Calculated properties

We ran r²SCAN on Mn3P (manganese phosphide) (I-4) and found that its bulk elastic modulus is 78 GPa.
When Ag5Cu4Ge2Sb (P3m1) is calculated with GGA-PBEsol, the formation energy per atom is 0.12 eV/atom.
When CaAg3Sn3 intermetallic (R-3) is calculated with r²SCAN, the worst-axis resistivity scaling figure of merit ρ_0 × λ is 52.7 ×10⁻¹⁶ Ω m².
When Eu on Zn's site in Zn2SiO4-III (Pnma) (in the growth that favours it most) is calculated with r2SCAN with HSE06 band edges, the formation energy in the +1 charge state with the Fermi level at the valence band maximum is -1.64 eV, the formation energy in the 0 charge state with the Fermi level at the valence band maximum is 1.25 eV and the formation energy in the -1 charge state with the Fermi level at the valence band maximum is 6.31 eV.
When alpha-NaFeO2-type KBiSe2 is calculated with HSE06, the a-axis length is 4.274 Å and the lattice constant c is 23.123 Å. Experiment gives it a = 4.264, c = 23.029 Å (298 K, synchrotron powder diffraction).
We ran r²SCAN on AgTi4S8 (silver titanium sulfide) (C2/m) and found that its distance between the nearest titanium and sulfur atoms is 2.41 Å and its distance between the nearest silver and sulfur atoms is 2.65 Å.
We ran r2SCAN+rVV10 on a C2/m Nb6C5(110)/P4/nmm TmOI(001) stack (remark: this method failed a lab check: work of separation) and found that its interfacial work of separation is 0.62 J m⁻².
We ran r²SCAN on a (1 0 1) slab of Zr8Pd3Zn intermetallic (P4/mmm) (outermost layer a half layer of Zn, subsurface Zr) and found that its displacement of surface zinc atoms away from the middle of the slab is -0.31 Å.